First-principles data

Al2CdB6 (space group No. 191) | PET-OMAD-S (machine-learned potential) | enthalpy of formation 0.22 eV/atom
LiSiBO4 (space group No. 82) | r²SCAN0 | V/N 9.2 A^3/atom; vs experiment: volume 9.29 Å³/atom (diffraction)
NbAs2 (space group No. 12), -1% biaxial strain in the (100) plane | PBEsol | V/N 17.4 A^3/atom; vs experiment: unstrained NbAs2 (C2/m): volume 18.01 Å³/atom (295 K, diffraction)
HgBa2Sb2 (space group No. 36) | r²SCAN shifted to the HSE06 gap + spin-orbit coupling | calculated E_onset − E_g 0.14 eV | photon energy at which the direct absorption coefficient reaches 10 μm⁻¹ 1.65 eV | absorption coefficient at 589 nm from direct transitions 30 per μm | ideal solar cell efficiency η (thickness L = 0.5 μm, direct absorption) 10.1 %
Ga3K (space group No. 119) | r2SCAN | mass per unit volume 4.34 g/cm^3 | atomisation energy per atom 2.57 eV/atom
BiSr3N (space group No. 194) | r²SCAN+rVV10 | root-mean-square displacement of Sr along one axis at 298 K 0.116 Å | root-mean-square displacement of Bi along one axis at 298 K 0.117 Å | root-mean-square displacement of N along one axis at 298 K 0.105 Å
GaIr3Mg2 (space group No. 166) | AM05 | calculated band gap 0.00 eV
Ba2Pd4ZnGe3 (space group P-4m2) | r2SCAN | avg. Bader vol. (Ba) 24.5 Å3 | avg. Bader vol. (Pd) 21.7 Å3 | avg. Bader vol. (Zn) 15.7 Å3 | avg. Bader vol. (Ge) 19.5 Å3
β-MoSi2 (space group P6222), +2.4% biaxial strain in the (10-10) plane | r2SCAN | calculated minimum direct band gap 0.700 eV
hexagonal CoS | r2SCAN | reflectance trough wavelength 670 nm | dip reflectance 44 %
catangasite (TaGa3Ca3Si2O14) | r²SCAN+rVV10 | V/N 12.2 A^3/atom; vs experiment: volume 12.35 Å³/atom (diffraction)
CuZnRhO4 (space group Imma) | r2SCAN | B/G ratio 3.14 | P-wave velocity V_P 6.36 km s⁻¹ | transverse acoustic velocity 3.01 km s⁻¹ | average sound speed v_avg 3.39 km s⁻¹ | characteristic Debye temperature Θ 459 K | minimum phonon thermal conductivity 1.4 W/mK
RuFeO4(11-1) (space group No. 14), 0.75 O (out of O) termination above FeRuO2 and, on the other side, 0.25 O (out of O) termination above O | r2SCAN | mean surface energy γ 1.07 J m-2 | mean tensile surface stress τ (in-plane average) 1.9 N/m
La4Te3S (space group No. 166) | r²SCAN+rVV10 | D(E_F) with spin-orbit interaction 0.55 per eV per atom
NiMgRb2H6 (space group No. 164) | r2SCAN | magnetic moment 0.00 μB/atom
CdI2-type HfTe2 | HSE06 + spin-orbit coupling | intrinsic Seebeck coefficient along the a axis at 300 K -23 μV K⁻¹ | intrinsic Seebeck coefficient along the a axis at 600 K -39 μV K⁻¹ | intrinsic Seebeck coefficient along the a axis at 900 K -46 μV K⁻¹ | intrinsic Seebeck coefficient along the c axis at 300 K -14 μV K⁻¹ | intrinsic Seebeck coefficient along the c axis at 600 K -2 μV K⁻¹ | intrinsic Seebeck coefficient along the c axis at 900 K 21 μV K⁻¹